{"compound": "NaSr2GdTe4", "space_group": "I4/mmm", "method": "DFT (r2SCAN)", "volume [Å³/atom]": 35.1}
{"compound": "bcc K", "method": "r2SCAN+rVV10", "volume [Å³/atom]": 74.4, "expt.": "volume = 75.62 Å³/atom (diffraction)"}
{"compound": "Ba4Cd21Te5", "space_group": "P321", "method": "r2SCAN+rVV10", "volume [Å³/atom]": 28.3}
{"compound": "Sc2C", "space_group": "P-3m1", "method": "DFT (PBEsol)", "volume [Å³/atom]": 17.5}
{"compound": "LiSrAs", "space_group": "Pnma", "method": "HSE06+D3", "volume [Å³/atom]": 21.4, "expt.": "volume = 23.13 Å³/atom (295 K, diffraction)"}
{"compound": "B2 TiOs", "method": "optB88-vdW", "volume [Å³/atom]": 14.8, "expt.": "volume = 14.47 Å³/atom (diffraction)"}
{"compound": "LiTe3", "space_group": "Im-3m", "method": "r2SCAN+rVV10", "volume [Å³/atom]": 28.4, "expt.": "LiTe3 (P-3c1): volume = 29.25 Å³/atom (diffraction)"}
{"compound": "γ-CuI", "space_group": "F-43m", "method": "vdW-DF", "volume [Å³/atom]": 31.4, "expt.": "volume = 27.74 Å³/atom (diffraction)"}